Simulation summary

Formula  Symmetry  System  Functional  Remark  Result  measured
BaAu<sub>2</sub>Sb<sub>2</sub>  No. 11  -  r²SCAN+rVV10  -  plasma frequency 3.90 eV; root-mean-square Fermi velocity 6.68 ×10⁵ m/s; figure of merit ρ<sub>0λ</sub> 23.6 ×10⁻¹⁶ Ω m²; minimum plasma frequency 2.38 eV; maximum Drude plasma frequency 4.53 eV; resistivity × MFP along the best axis 18.0 ×10⁻¹⁶ Ω m²  -
Sr2Mn3Sb2O2  I4/mmm  -  r2SCAN  -  Mn 3d orbital occupancy per atom 5.4; occupied Mn 3d band centre relative to E<sub>F</sub> -3.90 eV; Sb 5s orbital occupancy per atom 1.7; occupied Sb 5s band centre relative to E<sub>F</sub> -10.30 eV; Sb 5p orbital occupancy per atom 4.5; occupied Sb 5p band centre relative to E<sub>F</sub> -3.36 eV  -
In<sub>3</sub>GaSe<sub>2</sub>S<sub>2</sub>  No. 160  (0001) plane strained biaxially by +2%  HSE06+D3(BJ)  -  mean atomic volume 26.2 A^3/atom  -
Pr<sub>2</sub>Ni<sub>5</sub>B<sub>4</sub>  No. 12  -  r2SCAN  -  ⟨V<sub>Bader</sub>⟩(Pr) 18.6 Å3; ⟨V<sub>Bader</sub>⟩(Ni) 12.9 Å3; ⟨V<sub>Bader</sub>⟩(B) 8.8 Å3  -
HfCoCuAl  No. 164  -  r2SCAN  -  E<sub>form</sub> -0.38 eV per atom  -
C<sub>16</sub>H<sub>28</sub>Co<sub>2</sub>N<sub>2</sub>O<sub>22</sub>P<sub>4</sub>  No. 2  -  r²SCAN+rVV10  -  bulk modulus K 27 GPa  -
SrHf<sub>2</sub>CoP<sub>4</sub>  No. 160  -  r²SCAN+rVV10  -  total magnetic moment per atom 0.00 μ_B/atom  -
CoMoTeO<sub>6</sub>(013) surface  No. 18  top layer a half-occupied layer of O, then a half-occupied layer of Te, O (out of CoO<sub>2</sub>), a half-occupied layer of O, Mo, O, O, a half-occupied layer of O, CoO (out of CoO<sub>2</sub>), a half-occupied layer of Te, CoO<sub>2</sub>, a half-occupied layer of O and Mo, from the bulk band edges  r²SCAN+U+rVV10  -  conduction band minimum below the vacuum level 3.78 eV  -
CaZnSn  No. 186  under 0.5 GPa pressure  LDA  -  mean atomic volume 21.8 A^3/atom  CaZnSn (P63mc) at ambient pressure: volume = 23.86 Å³/atom (diffraction)
La<sub>3</sub>Al<sub>3</sub>Sn<sub>2</sub>  No. 63  -  r2SCAN  -  Al–Al nearest-neighbor distance 2.48 Å; shortest Al–Sn bond length 2.69 Å; shortest La–Al bond length 3.19 Å  -
RbEuTe2O8  C2/c  -  r2SCAN  -  avg. Bader charge (Rb) 0.87 e; avg. Bader charge (Eu) 2.19 e; avg. Bader charge (Te) 3.41 e; avg. Bader charge (O) -1.24 e  -
RbF<sub>4</sub>  No. 1  -  r2SCAN  -  elastic stiffness C24 -1.7 GPa; elastic stiffness C25 -2.9 GPa; elastic stiffness C26 -3.8 GPa; elastic stiffness C34 -0.7 GPa; elastic stiffness C35 -1.4 GPa; elastic stiffness C36 3.7 GPa  -
AlSBr  No. 156  -  r²SCAN+rVV10  -  E<sub>form</sub> -1.36 eV per atom  -
La<sub>7</sub>ScAl<sub>8</sub>O<sub>24</sub>  No. 221  -  HSE06  -  computed band gap 4.13 eV  -
CoGa<sub>4</sub>Al  No. 140  -  r2SCAN  -  bulk modulus K 101 GPa  -
Sr2SmSbO6  P21/c  (010) surface, ending in O over O and SrO  r2SCAN  4f levels left out  E − E<sub>VBM</sub> of occupied surface states 0.63 eV; E<sub>CBM</sub> − E<sub>SS</sub> (lowest unoccupied surface state) 1.09 eV; direction-averaged surface stress (tensile positive) 0.7 N/m  -
Sr<sub>2</sub>DySbO<sub>6</sub>  No. 14  -  r2SCAN  -  highest infrared-active longitudinal optical mode frequency 716 cm^-1  -
Be<sub>8</sub>Ni<sub>8</sub>Cr<sub>14</sub>UO<sub>40</sub>  No. 10  -  r2SCAN  -  rigidity modulus 83 GPa; Young's modulus of elasticity 219 GPa  -
V<sub>7</sub>Cu  No. 139  -  MACE-MPA-0 (machine-learned potential)  -  mean atomic volume 13.1 A^3/atom  -
AlGaN<sub>2</sub>(0001)/Pt<sub>2</sub>Si interface  -  -  r²SCAN with HSE06 band edges  this method failed its lab check  electron injection barrier 1.55 eV; hole injection barrier 2.63 eV  -
Hf5Ru6Sn  Immm  -  r2SCAN  -  absorptive part of the interband relative permittivity at 3 eV 19; absorptive part of the interband relative permittivity at 5 eV 15  -
BaGa2Si2O8  C2/c  F on O's site, site 8f at 0.14 0.05 0.4  HSE06  -  (+1/−1) level relative to the valence band maximum 4.60 eV; (+1/−1) level's depth below the conduction band minimum 1.39 eV  -
PbTi3O7  P21/m  N on O's site, site 2e at 0.36 0.25 0.48, in the growth that favours it most  r²SCAN with HSE06 band edges  -  formation energy for E<sub>F</sub> in the middle of the band gap 2.02 eV  -
MnRu<sub>3</sub>Si<sub>4</sub>  No. 146  -  r2SCAN  -  mean atomic volume 12.9 A^3/atom  -
InCrSe<sub>3</sub>  No. 36  -  r²SCAN+rVV10  -  elastic stiffness C44 5.5 GPa; elastic stiffness C55 33.6 GPa; elastic stiffness C66 17.2 GPa  -
CrW<sub>2</sub>Se<sub>2</sub>S<sub>4</sub>  No. 160  -  r²SCAN+rVV10  -  average phonon frequency of the Cr atoms 263 cm^-1; average phonon frequency of the W atoms 173 cm^-1; average phonon frequency of the Se atoms 167 cm^-1; average phonon frequency of the S atoms 334 cm^-1  -
AgCu<sub>5</sub>S<sub>4</sub>  No. 59  -  r2SCAN  -  unscreened intraband plasma energy 2.84 eV; minimum unscreened plasma energy over polarizations 1.30 eV; lowest plasmon energy 1.89 eV; extent of the optically clear region above the plasmon energy 0.00 eV; total solar absorptance of an opaque surface 65 %; luminous transmittance of a 10 nm thick film 81 %  -
RhTe<sub>2</sub>/monolayer InSe  -  -  r²SCAN+rVV10  -  rigid work of separation 0.304 J/m²; vertical distance between the monolayer and the surface 3.254 Å; work function Φ of the contact 5.156 eV; VL shift on addition of the two-dimensional layer -0.244 eV  -
tetragonal Mn2B  I4/mcm  -  revPBE+D3  -  E<sub>form</sub> -0.50 eV per atom  formation enthalpy = -91.6 kJ/mol, or -0.316 eV/atom (tetragonal, 298 K)
CaSn<sub>2</sub>Te<sub>4</sub>  No. 63  -  r²SCAN+rVV10  -  elastic stiffness C11 56.8 GPa; elastic stiffness C12 23.4 GPa; elastic stiffness C13 25.1 GPa; elastic stiffness C22 51.3 GPa; elastic stiffness C23 27.6 GPa; elastic stiffness C33 103 GPa  -
NbVO<sub>4</sub>F<sub>2</sub>  No. 2  -  r²SCAN+rVV10  -  E<sub>form</sub> -2.88 eV per atom  -
Pd<sub>3</sub>CuIn  No. 15  -  MACE-MPA-0 (machine-learned potential)  -  E<sub>form</sub> -0.35 eV per atom  -